DFT results

r2SCAN run on Sr3CaPtO6 (R-3c) finished: averaged Sr self-IFC = 118 N/m, averaged Ca self-IFC = 183 N/m, averaged Pt self-IFC = 646 N/m, averaged O self-IFC = 162 N/m
r2SCAN run on molybdenum silicide Mo2Si (P6222, No. 180) finished: calculated VBM–CBM gap = 0.00 eV
r2SCAN+U run on pyroxene Ge2MnNaO6 finished: magnetic moment at the Mn site = 3.36 μB; vs lab value: ordered moment 1.92 μB (for Mn, 3 K, neutron powder diffraction)
DD-RSH-CAM run on rutile O2Ti, H_O center (remark: further charges may be stable) finished: (0/+1) donor level above the valence band = 3.13 eV; vs lab value: O2Ti (phase not stated): defect level below the conduction band 20 meV, or 0.02 eV (for H, shallow donor)
HSE06 run on Na4CdU3N8 (R-3m), Li on Cd's site finished: (-1/0) acceptor level above the valence band = 0.04 eV, (-1/0) acceptor level below the conduction band = 2.23 eV
r2SCAN+U run on BiCe3Cl4O4 (Pmm2, No. 25) finished: J_s = 0.15 T
r2SCAN+rVV10 with HSE06 band edges run on AuSn(10-11) [P63/mmc]/ZnAl2S4(110) [Fd-3m] Schottky contact (remark: this method failed a lab check: a barrier's change between two metals on one substrate) finished: Schottky barrier height for electrons = 0.95 eV, Schottky barrier height for holes = 2.47 eV
r2SCAN+U+rVV10 run on CoHPO3·H2O (Pca21) finished: electron effective mass along the a axis = 6.2 m_e